First-principles data

- defect chalcopyrite Ga₂HgSe₄: evGW0 calculated VBM–CBM gap 2.2 eV [measured: band gap 1.95 eV]
- HgCl2 [Pnma]: r2SCAN+D4 calculated VBM–CBM gap 3.2 eV [measured: band gap 4.4 eV]
- orthorhombic RbAsO₂ [Pbcm]: hybrid DFT (HSE06) calculated VBM–CBM gap 5.1 eV
- Cs2SnAs2 [Ibam]: hybrid DFT (HSE06) calculated VBM–CBM gap 1.7 eV
- cubic BiNaK₂F₆ [Fm3̄m]: DFT (r2SCAN) calculated VBM–CBM gap 5.4 eV
- 3R-WS₂ [R3m]: hybrid DFT (HSE06) calculated VBM–CBM gap 1.6 eV [measured: optical gap 2.07 eV (3R)]
- orthorhombic Sn₃SrBa₃Si [Pmm2]: DFT-PBEsol calculated VBM–CBM gap 0.0 eV
- trigonal Mg₂SrSb₂ [P3̄m1]: DFT-PBE calculated VBM–CBM gap 0.9 eV
- InBN2 [P-4m2], -3% biaxial strain in the (001) plane, other dimensions held: HSE06@PBE calculated VBM–CBM gap 2.1 eV
- orthorhombic Ru₂Ge₃: hybrid DFT (HSE06) calculated VBM–CBM gap 0.9 eV [measured: band gap 0.52 eV (low-temperature, thermal gap)]
- zinc-blende GaSb: SCAN (remark: doubtful: so small a gap may close between the k-points) calculated VBM–CBM gap 0.0 eV [measured: band gap 0.81 eV (zincblende, 4 K)]
- AuBr [P42/ncm], sheet, 3 layers: HSE06@PBE calculated VBM–CBM gap 2.4 eV